{"formula": "Ca4Cu4TeSSe4", "sg": "P-1", "xc": "MACE-MPA-0 (machine-learned potential)", "remark": "without LO-TO splitting", "top zone-centre optical mode [1/cm]": 273}
{"formula": "Mn2Cu4InSn", "sg": "R-3m", "xc": "r²SCAN", "absorption cross section per unit volume of a small sphere in water from 400 to 700 nm [μm²/μm³]": 17, "absorption cross section per unit volume of a small sphere in water from 700 to 1350 nm [μm²/μm³]": 7.6}
{"formula": "Ru2RhCo5", "sg": "P3m1", "case": "Fe_Ru center (site 1 of 2), x_Fe = 25%", "xc": "HISS", "remark": "doubtful: the cell isn't fully relaxed", "DOS within ~0.4 eV of EF [states/eV per atom]": 0.352, "spin polarization near EF [%]": -22.23, "total spin moment ms of the cell [Bohr magnetons]": 29.3, "largest local spin magnetic moment μ_spin [Bohr magnetons]": 3.357}
{"formula": "plutonium oxybromide", "sg": "P4/nmm", "measured": "formation enthalpy = -870.1 kJ/mol, or -3.006 eV/atom (298.15 K, NEA critical review)", "xc": "r2SCAN+rVV10", "E_form [eV/atom]": -2.93}
{"formula": "LaY6Al2", "sg": "C2/m", "xc": "r²SCAN", "calculated electronic band gap [eV]": 0.00}
{"formula": "rhombohedral germanium telluride", "case": "Cr_Ge center", "xc": "r2SCAN+rVV10 with HSE06 band edges", "donor level (+/0) above Ev [eV]": 0.09, "donor level (+/0) below Ec [eV]": 0.64, "acceptor level (0/-) above Ev [eV]": 0.44, "acceptor level (0/-) below Ec [eV]": 0.28}
{"formula": "MnPtS4", "sg": "C2/m", "case": "300 K", "xc": "r2SCAN+rVV10", "median speed of the phonons responsible for heat conduction along the easiest heat-flow direction [km/s]": 2.5, "median τph (heat carriers, highest-κ direction) [ps]": 36}
{"formula": "Sr2Pd4AgBi3", "sg": "P-4m2", "xc": "r2SCAN+rVV10", "palladium 4d occupation number per atom": 9.5, "occupied Pd 4d band centre relative to EF [eV]": -2.94, "silver 4d occupation number per atom": 9.9, "occupied Ag 4d band centre relative to EF [eV]": -4.59, "bismuth 6s occupation number per atom": 1.7, "occupied Bi 6s band centre relative to EF [eV]": -11.39}
{"formula": "NiSb(10-10) [P63/mmc] on a SrN2O6(100) [Pa-3] substrate", "xc": "r2SCAN+rVV10", "remark": "this method failed a lab check: work of separation", "separation work [J m-2]": 0.172}
{"formula": "Ge6Se5Te", "sg": "C2/m", "xc": "r²SCAN", "E_form [eV/atom]": -0.12}
{"formula": "NiCrO4·H2O", "sg": "C2/c", "xc": "r2SCAN+U", "ΔE_hull [meV/atom]": 0.0, "crystal density [g/cm3]": 3.38}
{"formula": "HfNi2Si2", "sg": "I4/mmm", "xc": "PBEsol with spin–orbit coupling", "resistivity ρa at T = 300 K [μΩ cm]": 15, "resistivity parallel to c at 300 K [μΩ cm]": 8.6}
{"formula": "Bi4V2O11", "sg": "Cm", "xc": "r²SCAN", "Kurtz–Perry effective second-harmonic generation coefficient dKP [pm/V]": 7.84, "largest second-harmonic generation d coefficient for all-parallel polarisations [pm/V]": 10.1, "Miller's ratio [pm/V]": 0.084}
{"formula": "CuSe2F", "sg": "C2221", "xc": "WC", "remark": "doubtful: it includes the strain energy of another functional's geometry", "E_form [eV/atom]": -0.58}
{"formula": "Ni(001)/KTaO3(110) (cubic perovskite type) interface", "xc": "r2SCAN+rVV10", "interface distance d_int [Å]": 1.50}
{"formula": "Ag3BiTe3", "sg": "R-3", "xc": "r²SCAN", "crystal density [g/cm3]": 7.54, "signed distance to the hull of all other phases (positive above) [meV/atom]": 30, "E_coh [eV/atom]": 2.66}